First-principles data

1. BaSr2Ge4 (Immm, #71): r²SCAN imaginary part of the dielectric constant due to interband transitions at 3 eV 13, imaginary part of the dielectric constant due to interband transitions at 5 eV 6.8
2. K2Ru(NO)(NO2)2Cl3 (P21/m, #11): r2SCAN shifted to the HSE06 gap refractive index extrapolated to infinite wavelength 1.89, ion-clamped dielectric constant 3.56, RI at 589 nm 1.97, double refraction at long wavelengths 0.370, birefringence at 589 nm 0.439, Abbe value 14
3. C8H24Cl2CuN4O8 (P-1, #2): r2SCAN+rVV10 stiffness coefficient c24 1.5 GPa, stiffness coefficient c25 -0.7 GPa, stiffness coefficient c26 -1.2 GPa, stiffness coefficient c34 1.5 GPa, stiffness coefficient c35 -0.4 GPa, stiffness coefficient c36 -0.1 GPa
4. HfCoZnAl (F-43m, #216): r²SCAN average Bader volume of Hf 13.8 Å^3, average Bader volume of Co 18.5 Å^3, average Bader volume of Zn 16.4 Å^3, average Bader volume of Al 9.8 Å^3
5. CaNi2Al (P63/mmc, #194): r²SCAN unscreened Drude plasma frequency ħω_p 5.55 eV, minimum unscreened plasma energy over polarizations 3.25 eV, lowest bulk plasmon energy 6.31 eV, LSPR quality factor −ε′/ε″ (λ = 633 nm) 0.32, solar energy absorption of an opaque layer 39 %, daylight transmittance of a 10 nm film 36 %
6. Ti5Mn4Ag (P4/mmm, #123): r²SCAN magnetization M 0.2 μ_B/atom
7. MgNbIr2 (I4/mmm, #139): r²SCAN L* value 78, color coordinate a* -1, CIELAB b* (+ yellow, − blue) -3, chroma (C*_ab) 3
8. LaTaSi3 (P63/mmc): r²SCAN room-temperature resistivity 48 μΩ cm
9. Mg3Ir2In (Cmmm, #65): r²SCAN EFG V_zz (In) 11.4 ×10²¹ V/m², In quadrupolar asymmetry parameter η_Q 0.38, In quadrupolar coupling constant C_Q (absolute value) 213 MHz, highest In NQR frequency 35.0 MHz
10. HfCoAl5 (P4/mmm, #123): r²SCAN formation energy from the elements -0.4 eV atom⁻¹
11. CaMn2Sb2 (P-3m1, #164), +3% biaxial strain in the (0001) plane: WC (remark: not the ground state) magnetization M 1.2 μ_B/atom
12. CuGaSeS (I212121, #24), Fe substituting for Cu, in the growth that favours it most: r2SCAN with HSE06 band edges formation energy E_f of the defect with charge +1 for a Fermi level at the top of the valence band -0.40 eV, formation energy E_f of the defect with charge 0 for a Fermi level at the top of the valence band 0.63 eV, formation energy E_f of the defect with charge -1 for a Fermi level at the top of the valence band 3.08 eV
13. SrMn(SeO3)2 (P21/c, #14): HSE06 ion-clamped dielectric constant 2.97, n 1.72, refractive index anisotropy (Δn) 0.038, reflectance in the transparent region below the gap 0.071, electronic part of the polarisability (α_el) 15.1 Å³ per formula unit
14. Cs6HI2Cl3 (C2/m, #12): r2SCAN+rVV10 EFG V_zz (H) -0.009 ×10²¹ V/m², H quadrupolar asymmetry parameter η_Q 0.98, H quadrupolar coupling constant C_Q (absolute value) 0.0006 MHz, highest H NQR frequency 0.0006 MHz, EFG V_zz (I) -1.38 ×10²¹ V/m², I quadrupolar asymmetry parameter η_Q 0.89
15. Li2GeO3 (Cmc21, #36), on the r2SCAN structure: r2SCAN with independent particles and G0W0's gap, where absorption reaches 1 per μm calculated optical bandgap 7.13 eV; vs experimental value: optical gap 6.0 eV
16. Sr6Pd2In (Immm, #71): r²SCAN average Bader volume of Sr 26.7 Å^3, average Bader volume of Pd 42.7 Å^3, average Bader volume of In 64.6 Å^3
17. NaMg2AlS4 (I-42m, #121): HSE06 calculated electronic band gap 4.5 eV
18. La2Au2Zn15 (R-3m, #166): r²SCAN volume-normalized absorption cross section of a small nanosphere in water (400–700 nm) 14 μm²/μm³, volume-normalized absorption cross section of a small nanosphere in water (700–1350 nm) 3.6 μm²/μm³
19. Ti4Co5Cu (P4/mmm, #123): r²SCAN shear modulus μ 96.0 GPa, Young's modulus 241 GPa, ν 0.26, volumetric mass density 7.10 g/cm3, B 164 GPa, universal anisotropy index (5G_V/G_R + K_V/K_R − 6) 0.06
20. Sr3(SH)4S (P-3m1, #164): r2SCAN+rVV10 density-of-states mass of conduction electrons 2.2 m₀, effective density of states at the conduction band edge at 300 K 7.9e+19 cm⁻³, CB1–CB2 separation 0.52 eV, valence-band hole effective mass 1.6 m₀, m_dh* 2.5 m₀, hole effective density of states (Nv) at 300 K 9.9e+19 cm⁻³
21. InGaHf3N3SeCl (P-3, #147): r2SCAN+rVV10 formation energy from the elements -1.6 eV atom⁻¹
22. SrHI3O9 (P21/c, #14): optB86b-vdW lattice parameter along the a axis 7.041 Å, lattice constant b 15.920 Å, c lattice constant 7.312 Å, β 93.48 degrees
23. La2HPO2 (Cmcm, #63), gap: G0W0, wavelength: 193, period: 100, width: 30, height: 150: Meep, on r2SCAN+D4 with the gap of G₀W₀@r2SCAN WGP extinction ratio at 193 nm 28.8 dB, pass-axis transmittance of the wire grid at 193 nm 29 %
24. Li2MnSiO4 (Pc, #7), at 600 K: r2SCAN+U median MFP of heat-carrying phonons 22 nm, median heat-carrier speed 3.4 km s⁻¹, τ_median of heat-conducting phonons 5.7 ps
25. Sr2Ca2SiGeO8 (C2, #5): HISS arithmetic mean of the Voigt and Reuss shear moduli 41.47 GPa, Hill Young's modulus E_H 109.1 GPa, maximum zone-centre phonon frequency ω_max of the modelled cell 926.5 cm^-1, enthalpy of mixing ΔH_mix from the F222 end members Sr4SiGeO8 and Ca4SiGeO8 -0.352 meV/atom, Poisson's ratio (Hill) 0.315, longitudinal sound speed in the polycrystalline material 6.183 km s⁻¹
26. HfNb3V8 (P3m1, #156): r²SCAN width of the energy range where the principal components of Re ε differ in sign 0.00 eV, average interband dielectric loss factor ε″ over the 800–2500 nm band 54
27. C18H16CdN14O2 (P-1): r2SCAN+rVV10 average Bader volume of Cd 14.9 Å^3, average Bader volume of C 9.5 Å^3, average Bader volume of O 18.1 Å^3, average Bader volume of N 13.0 Å^3, average Bader volume of H 4.6 Å^3
28. CaMgSe2 (P4/mmm, #123): r²SCAN root-mean-square displacement of Ca along one axis at 0 K 0.050 Å, root-mean-square displacement of Mg along one axis at 0 K 0.073 Å, root-mean-square displacement of Se along one axis at 0 K 0.046 Å
29. MgTi4N5 (I4/m): r²SCAN reflectance contrast between polarisations at 633 nm 16 points, CIELAB a* − b* 7.0
30. MgCoSnF6 (P312, #149): HSE06 calculated electronic band gap 4.8 eV
31. Ti3Co2Ir (P4/mmm), 193Ir Mössbauer spectrum: r²SCAN δ_IS (Ir, rel. to Ir metal) 1.39 mm/s
32. Sc2Pd2Au (C2/c, #15): r²SCAN formation energy from the elements -0.8 eV atom⁻¹